First-principles data

Al1 La1 O6 Te1 (P-31c) (at 300 K) was studied in r2SCAN meta-GGA, where its frequency below which heat is carried in 100 nm grains (50%) equals 87 cm-1 and its frequency below which heat is carried in 100 nm grains (90%) equals 270 cm-1.
In1 Sc1 Y1 (P63/mmc) was studied in r2SCAN meta-GGA, where its magnetisation equals 0.13 T and its spin polarisation at Fermi level equals 71 %.
Within HSE06 hybrid DFT, a random alloy of Ge0.333Si2.667N4 (P63/m) is found to have a calculated band gap of 5.63 eV.
Within r2SCAN+SOC, O8 S2 Sn1 Sr1 (P-3) is found to have a valence spin splitting of 0.00 meV, a valence spin splitting coefficient α of 0.00 eV Å, a conduction spin splitting of 0.00 meV and a conduction spin splitting coefficient α of 0.00 eV Å.
Hf1 N8 Zr7 (P-6m2) was studied in DFT (PBEsol), where its bulk modulus equals 267 GPa.
In2 Se4 Zn1 (Fd-3m) was studied in r2SCAN+rVV10, where its volume equals 24.6 Å³/atom. Measurements on In2 Se4 Zn1 (I-4) find a volume of 26.60 Å³/atom (diffraction).
AmS2I2 (P-1) was studied in r2SCAN+rVV10, where its energy above hull equals 56 meV/atom, its cohesive energy equals 3.35 eV/atom, its density equals 5.56 g/cm³ and its formation energy with spin-orbit coupling equals -1.033 eV/atom.
Within PET-OMat-S (machine-learned potential), a neutral Ac-site vacancy (V_Ac) in a sheet of Ac2 Br2 Si1 (35-atom cell, from the pure elements) is found to have a formation energy of 4.88 eV.
Al1 Nd1 Pt1 (Pnma) was studied in r2SCAN meta-GGA, where its absorption of a small sphere in water (400 to 700 nm) equals 21 μm²/μm³ and its absorption of a small sphere in water (700 to 1350 nm) equals 4.8 μm²/μm³.
Within SevenNet-l3i5+D3(BJ) (machine-learned potential), Ag5 F2 O4 P1 (Amm2) (+3% uniaxial strain along [100]) is found to have an energy relative to the unstrained cell of 1.741 meV/atom and a uniaxial stress, positive in tension of 1.290 GPa.
Within r2SCAN meta-GGA, Au2 Ca1 In4 Sr1 (Amm2) is found to have a mean Bader charge (Sr) of 1.36 e, a mean Bader charge (Ca) of 1.40 e, a mean Bader charge (Au) of -1.33 e and a mean Bader charge (In) of -0.02 e.
Cu2 S1 Se3 Si1 Zn1 (Cm) was studied in r2SCAN meta-GGA, where its bulk over shear modulus equals 2.29, its longitudinal sound speed equals 4.88 km/s, its transverse sound speed equals 2.57 km/s, its mean sound speed equals 2.87 km/s, its Debye temperature equals 313 K and its minimum lattice thermal conductivity equals 0.75 W/(m K).